DFT results

r2SCAN meta-GGA run on Co1 H6 Li1 Ti1 (F-43m, No. 216) finished: Curie point Tc = 663 K, mean-field transition temperature TMF = 937 K, Curie–Weiss temperature = 830 K, total magnon bandwidth W_mag = 806 meV, magnon stiffness = 691 meV Å², exchange stiffness constant = 9.2 pJ/m
r2SCAN meta-GGA run on Ir1 Li2 Na2 O4 (C2/m, No. 12) finished: Curie point Tc = 8.2 K, mean-field transition temperature TMF = 69 K, Curie–Weiss temperature = 69 K, total magnon bandwidth W_mag = 96 meV, exchange stiffness constant = 0.03 pJ/m
r²SCAN+U run on Al2 O6 V1 Zn1 (C2/c, No. 15) finished: Curie point Tc = 9.2 K, mean-field transition temperature TMF = 17 K, Curie–Weiss temperature = 17 K, total magnon bandwidth W_mag = 17 meV, magnon stiffness = 21 meV Å², exchange stiffness constant = 0.08 pJ/m
r2SCAN meta-GGA run on Ca2 O6 Rh1 Ru1 (P21/c, No. 14) finished: Curie point Tc = 63 K, mean-field transition temperature TMF = 87 K, Curie–Weiss temperature = 87 K, total magnon bandwidth W_mag = 27 meV, magnon stiffness = 55 meV Å², exchange stiffness constant = 0.58 pJ/m
r2SCAN meta-GGA run on Cs3 F9 K2 Sc1 (P-3m1, No. 164) finished: Curie point Tc = 50 K, mean-field transition temperature TMF = 133 K, Curie–Weiss temperature = 133 K, total magnon bandwidth W_mag = 336 meV
r2SCAN meta-GGA run on Fe1 Ni1 Rb2 S4 (Fddd, No. 70) finished: Curie point Tc = 291 K, mean-field transition temperature TMF = 1150 K, Curie–Weiss temperature = -578 K, total magnon bandwidth W_mag = 312 meV, magnon stiffness = 477 meV Å², exchange stiffness constant = 1.9 pJ/m
r²SCAN+U+rVV10 run on Tl6Fe3Cl14 (P1) finished: Curie point Tc = 6.4 K, mean-field transition temperature TMF = 9.4 K, Curie–Weiss temperature = -1.2 K, total magnon bandwidth W_mag = 1.6 meV, magnon stiffness = 17 meV Å², exchange stiffness constant = 0.04 pJ/m
r2SCAN meta-GGA run on Ba1 F6 Ir1 (R-3, No. 148) finished: Curie point Tc = 0.55 K, mean-field transition temperature TMF = 0.77 K, Curie–Weiss temperature = 0.77 K, total magnon bandwidth W_mag = 0.90 meV, magnon stiffness = 1.7 meV Å², exchange stiffness constant = 0.01 pJ/m
r²SCAN+U+rVV10 run on Br6 Cr1 K1 Mg1 (P-31c, No. 163) finished: Curie point Tc = 4.2 K, mean-field transition temperature TMF = 6.0 K, Curie–Weiss temperature = 6.0 K, total magnon bandwidth W_mag = 1.5 meV, magnon stiffness = 6.8 meV Å², exchange stiffness constant = 0.03 pJ/m
r²SCAN+U run on Bi3 Mn1 O6 (Cmc21, No. 36) finished: Curie point Tc = 15 K, mean-field transition temperature TMF = 30 K, Curie–Weiss temperature = 30 K, total magnon bandwidth W_mag = 7.2 meV, magnon stiffness = 9.6 meV Å², exchange stiffness constant = 0.10 pJ/m
r2SCAN meta-GGA run on CsCoFe2Cl8 (P-1) finished: Curie point Tc = 105 K, mean-field transition temperature TMF = 194 K, Curie–Weiss temperature = -136 K, total magnon bandwidth W_mag = 47 meV
r²SCAN+U run on Cr1 Gd1 O4 (I4122, No. 98) finished: Curie point Tc = 43 K, mean-field transition temperature TMF = 59 K, Curie–Weiss temperature = 3.4 K, total magnon bandwidth W_mag = 62 meV, magnon stiffness = 16 meV Å², exchange stiffness constant = 0.61 pJ/m [experiment: Cr1 Gd1 O4 (I41/amd): Curie temperature = 21.3 K (for Cr, of the Cr moments, by magnetisation and heat capacity), Curie-Weiss temperature = 21.2 K (fitted between 30 K and room temperature, from the magnetic susceptibility, on a powder)]
r2SCAN meta-GGA run on Mg1 Ru5 Ta4 (P4/mmm, No. 123) finished: Curie point Tc = 134 K, mean-field transition temperature TMF = 215 K, Curie–Weiss temperature = 196 K, total magnon bandwidth W_mag = 318 meV
r²SCAN+U run on F6 Mn1 Rb2 V1 (Fm-3m, No. 225) finished: Curie point Tc = 3.9 K, mean-field transition temperature TMF = 6.3 K, Curie–Weiss temperature = -8.1 K, total magnon bandwidth W_mag = 0.98 meV, magnon stiffness = 5.2 meV Å², exchange stiffness constant = 0.03 pJ/m
r²SCAN+U+rVV10 run on Cl6 K1 Mn1 V1 (P312, No. 149) finished: Curie point Tc = 7.5 K, mean-field transition temperature TMF = 22 K, Curie–Weiss temperature = 15 K, total magnon bandwidth W_mag = 7.9 meV
r2SCAN meta-GGA run on Co3 Si1 Ti2 (P63/mmc, No. 194) finished: Curie point Tc = 1.3 K, mean-field transition temperature TMF = 1.6 K, Curie–Weiss temperature = 1.6 K
r2SCAN meta-GGA run on Gd1 O4 Sr2 (Pbam, No. 55) finished: Curie point Tc = 117 K, mean-field transition temperature TMF = 137 K, Curie–Weiss temperature = 137 K, total magnon bandwidth W_mag = 17 meV
r2SCAN meta-GGA run on Sc7Mg2Co2 (Imm2) finished: Curie point Tc = 190 K, mean-field transition temperature TMF = 323 K, Curie–Weiss temperature = 323 K, total magnon bandwidth W_mag = 284 meV
r2SCAN meta-GGA run on Ni3 S3 Se1 V1 (R3m, No. 160) finished: Curie point Tc = 256 K, mean-field transition temperature TMF = 475 K, Curie–Weiss temperature = 475 K, total magnon bandwidth W_mag = 469 meV
r2SCAN meta-GGA run on Co1 O6 Sc1 Sr2 (C2/m, No. 12) finished: Curie point Tc = 170 K, mean-field transition temperature TMF = 213 K, Curie–Weiss temperature = 206 K, total magnon bandwidth W_mag = 91 meV
r2SCAN meta-GGA run on Sc5In2Sb (I4/mcm) finished: Curie point Tc = 152 K, mean-field transition temperature TMF = 224 K, Curie–Weiss temperature = 224 K, total magnon bandwidth W_mag = 438 meV
r²SCAN+U run on ZnMnO3 (Pnma) finished: Curie point Tc = 36 K, mean-field transition temperature TMF = 80 K, Curie–Weiss temperature = 80 K, total magnon bandwidth W_mag = 23 meV, magnon stiffness = 12 meV Å², exchange stiffness constant = 0.26 pJ/m [experiment: ZnMnO3 (ilmenite, R-3): Curie-Weiss temperature = 6 K (dc susceptibility)]
r2SCAN meta-GGA run on CaY12Co6 (Im-3) finished: Curie point Tc = 204 K, mean-field transition temperature TMF = 386 K, Curie–Weiss temperature = 386 K
r2SCAN meta-GGA run on Bi2 Fe1 O6 (P42/mnm, No. 136) finished: Curie point Tc = 173 K, mean-field transition temperature TMF = 230 K, Curie–Weiss temperature = 230 K, total magnon bandwidth W_mag = 42 meV